First-principles data

Crystal	Space group	Method	Result	measured
ScTi2Zn3	P4/mmm	r2SCAN	shear modulus 53.3 GPa; Young's modulus 137 GPa; Poisson ratio 0.28; density 5.70 g/cm³; hydrostatic bulk modulus 104 GPa; universal anisotropy index 3.3	-
Ag16Ta15WO48	R-3	r2SCAN	shear modulus 80 GPa; Young's modulus 211 GPa	-
La2As	I4/mmm	r2SCAN+rVV10	shear modulus 38.8 GPa; Young's modulus 96.6 GPa; Poisson ratio 0.24; density 6.84 g/cm³; hydrostatic bulk modulus 62.4 GPa; universal anisotropy index 0.13	-
Sr2Cd2P2Se	R-3m	r2SCAN	shear modulus 35 GPa; Young's modulus 86 GPa	-
Sc2Ga2Te	R-3m	r2SCAN	shear modulus 51.3 GPa; Young's modulus 126 GPa; Poisson ratio 0.22; density 5.55 g/cm³; hydrostatic bulk modulus 74.6 GPa; universal anisotropy index 0.53	-
Sr3Ag4Sb4	Immm	r2SCAN+rVV10	shear modulus 31.5 GPa; Young's modulus 79.9 GPa; Poisson ratio 0.27; density 6.88 g/cm³; hydrostatic bulk modulus 57.1 GPa; universal anisotropy index 0.25	-
Cu2InGaTe4	I-42m	r2SCAN+rVV10	shear modulus 24.5 GPa; Young's modulus 63.9 GPa; Poisson ratio 0.31; density 6.03 g/cm³; hydrostatic bulk modulus 55.1 GPa; universal anisotropy index 0.78	-
Ti4VCo2B12	Immm	r2SCAN	shear modulus 243 GPa; Young's modulus 563 GPa	-
Ti3PtN	Pm-3m	r2SCAN	shear modulus 113 GPa; Young's modulus 289 GPa; Poisson ratio 0.28; density 8.62 g/cm³; hydrostatic bulk modulus 217 GPa; universal anisotropy index 0.24	-
AgCuSb2Se4	C2	r2SCAN+rVV10	shear modulus 14.1 GPa; Young's modulus 37.5 GPa; Poisson ratio 0.33; density 6.19 g/cm³; hydrostatic bulk modulus 27.6 GPa; universal anisotropy index 3.4	-
CaAs2	Pnma	r2SCAN	shear modulus 32.5 GPa; Young's modulus 80.0 GPa; Poisson ratio 0.23; density 4.54 g/cm³; hydrostatic bulk modulus 48.4 GPa; universal anisotropy index 0.20	-
La4RhGa12	Im-3m	r2SCAN	shear modulus 51.5 GPa; Young's modulus 126 GPa; Poisson ratio 0.23; density 7.10 g/cm³; hydrostatic bulk modulus 76.5 GPa; universal anisotropy index 0.01	-
Gd2O3	R-3c	r2SCAN	shear modulus 58.4 GPa; Young's modulus 154 GPa; Poisson ratio 0.31; density 7.87 g/cm³; hydrostatic bulk modulus 131 GPa; universal anisotropy index 0.26	Gd2O3 (C2/m): shear modulus 58.8 GPa (polycrystal, room-temperature moduli extrapolated linearly to zero porosity); Gd2O3 (Ia-3): bulk modulus 125 GPa (powder, equation of state); Gd2O3 (cubic, Ia-3): Poisson's ratio 0.276 (293 K); Gd2O3 (phase not stated): Young's modulus 124 GPa (ceramic, containing about 2% Tb, sintered at 1500 C), density 7.41 g/cm³ (theoretical density)
Ti8ON3	C2/m	r2SCAN	shear modulus 82.9 GPa; Young's modulus 217 GPa; Poisson ratio 0.31; density 4.97 g/cm³; hydrostatic bulk modulus 191 GPa; universal anisotropy index 6.1	-
U4Co3Ni	R3m	r2SCAN	shear modulus 118 GPa; Young's modulus 291 GPa	-
PrNiGe	Pnma	r2SCAN	shear modulus 38.0 GPa; Young's modulus 96.6 GPa; Poisson ratio 0.27; density 7.77 g/cm³; hydrostatic bulk modulus 63.6 GPa	-
LiSbF6	R-3	r2SCAN	shear modulus 20.2 GPa; Young's modulus 44.4 GPa; Poisson ratio 0.10; density 3.96 g/cm³; hydrostatic bulk modulus 16.1 GPa; universal anisotropy index 1.2	-
HfZnAl4	Cmmm	r2SCAN	shear modulus 54.6 GPa; Young's modulus 140 GPa; Poisson ratio 0.28; density 5.92 g/cm³; hydrostatic bulk modulus 104 GPa; universal anisotropy index 0.40	-
PdAsS	P213	r2SCAN	shear modulus 41.1 GPa; Young's modulus 109 GPa; Poisson ratio 0.33; density 6.59 g/cm³; hydrostatic bulk modulus 110 GPa; universal anisotropy index 0.14	-
Y4Mg5Co2	P2/m	r2SCAN	shear modulus 16.7 GPa; Young's modulus 44.4 GPa; Poisson ratio 0.33; density 3.64 g/cm³; hydrostatic bulk modulus 43.0 GPa; universal anisotropy index 0.91	-
KNaAg2Te2	C2/m	r2SCAN+rVV10	shear modulus 7.4 GPa; Young's modulus 19.6 GPa	-
ScHf2Ti6N9	R-3m	r2SCAN	shear modulus 186 GPa; Young's modulus 457 GPa	-
FeAlO(PO4)	P2_1/c	r2SCAN+U	shear modulus 40.1 GPa; Young's modulus 105 GPa; Poisson ratio 0.31; density 3.14 g/cm³; hydrostatic bulk modulus 90.1 GPa; universal anisotropy index 0.43	FeAlO(PO4) (monoclinic): density 3.14 g/cm³ (calculated from X-ray cell)
paraelectric hexagonal YGaO3	-	r2SCAN	shear modulus 77.5 GPa; Young's modulus 203 GPa; Poisson ratio 0.31; density 5.55 g/cm³; hydrostatic bulk modulus 179 GPa; universal anisotropy index 0.58	-
NiAl2TeO6	C2/c	r2SCAN+U	shear modulus 61.3 GPa; Young's modulus 157 GPa; Poisson ratio 0.28; density 4.89 g/cm³; hydrostatic bulk modulus 119 GPa; universal anisotropy index 0.68	-
VMnFe	P3m1	r2SCAN	shear modulus 74.9 GPa; Young's modulus 185 GPa; Poisson ratio 0.24; density 7.17 g/cm³; hydrostatic bulk modulus 117 GPa; universal anisotropy index 0.09	-
Sc3PtGa5	P-62m	r2SCAN	shear modulus 73.4 GPa; Young's modulus 180 GPa; Poisson ratio 0.23; density 7.19 g/cm³; hydrostatic bulk modulus 110 GPa; universal anisotropy index 0.17	-
Ca4Bi3	I-43d	r2SCAN+rVV10	shear modulus 19 GPa; Young's modulus 48 GPa	-
gamma-Na2UF6	-	r2SCAN+U	shear modulus 24.7 GPa; Young's modulus 63.8 GPa; Poisson ratio 0.29; density 5.30 g/cm³; hydrostatic bulk modulus 50.4 GPa; universal anisotropy index 1.6	density 5.06 g/cm³ (γ, orthorhombic, X-ray diffraction)
V4MoPt5	P4/mmm	r2SCAN	shear modulus 137 GPa; Young's modulus 338 GPa; Poisson ratio 0.23; density 14.7 g/cm³; hydrostatic bulk modulus 212 GPa; universal anisotropy index 1.0	-
MnGa4	Im-3m	r2SCAN	shear modulus 68 GPa; Young's modulus 162 GPa	-
TmTe2	P4/nmm	PBEsol	shear modulus 26.8 GPa; Young's modulus 71 GPa	-